DFT results

| Compound | Symmetry | Case | Functional | Result | observed |
|---|---|---|---|---|---|
| SrCaAu₃ | Cmcm | - | DFT (r2SCAN) | imaginary part of the dielectric constant due to interband transitions at 3 eV 6.6; imaginary part of the dielectric constant due to interband transitions at 5 eV 4.5 | - |
| Ga₂AlP₂Bi | I4̄m2 | - | DFT-PBEsol | computed electronic band gap 0.00 eV | - |
| LaPd₆Si₄ | P6̄m2 | - | DFT (r2SCAN) | spectral extent of optical hyperbolicity 0.00 eV; average interband ε₂ between 800 and 2500 nm 38 | - |
| CH₄O₇P₂Pu | P1̄ | - | r2SCAN+rVV10 shifted to the HSE06 gap | static refractive index n(0) 1.77; high-frequency dielectric constant 3.12; refractive index n (λ = 589 nm) 1.80; birefringence Δn at long wavelengths 0.064; double refraction for 589 nm light 0.074; νd 28 | - |
| Sr₂YSe₃ | P3̄m1 | - | r2SCAN+rVV10 | product of resistivity and electron mean free path along the least favourable axis 137 ×10⁻¹⁶ Ω m² | - |
| ordered Mg₀.₅Zn₀.₅Cu₂In | P4/mmm | - | DFT (r2SCAN) | ε′(633 nm) -7.4; Im(ε) at 633 nm 29 | - |
| Rb₃Cr₂SnBr₉ | P3̄m1 | - | r2SCAN+U+rVV10 | local magnetic moment on Cr 3.69 Bohr magnetons | - |
| rock-salt indium(III) arsenide | Fm3̄m | -4.5% uniaxial deformation along [110] | HISS | computed electronic band gap 0.00 eV | unstrained InAs (F-43m): band gap 0.36 eV |